First-principles data

Within r2SCAN meta-GGA, hexagonal Ni₁₂Sr₂P₇ in #174 is found to have an electrons per atom (filled shells, Ni 3d) of 8.9, a band centre from the Fermi level (filled shells, Ni 3d) of -2.34 eV, an electrons per atom (filled shells, P 3p) of 4.0 and a band centre from the Fermi level (filled shells, P 3p) of -5.02 eV. Experimentally, CuCNS (P63mc) has a band gap of 3.6 eV. hexagonal CuCNS in #186 was studied in HSE06 hybrid DFT, where its calculated widest gap near the Fermi level equals 3.496 eV and its calculated gap between filled and empty levels equals 3.496 eV. The (100) facet of orthorhombic ordered MgTe₀.₂₅Se₀.₇₅ in #31 was studied in r2SCAN meta-GGA, where its surface energy equals 0.46 J/m2. Within r2SCAN meta-GGA, orthorhombic Cu₄BaTe₃ in #63 is found to have a field gradient Vzz (Ba) of 4.68 ×10²¹ V/m², a field gradient's asymmetry (Ba) of 0.32, a quadrupole coupling size (Ba) of 26.7 MHz and a highest NQR line (Ba) of 13.6 MHz.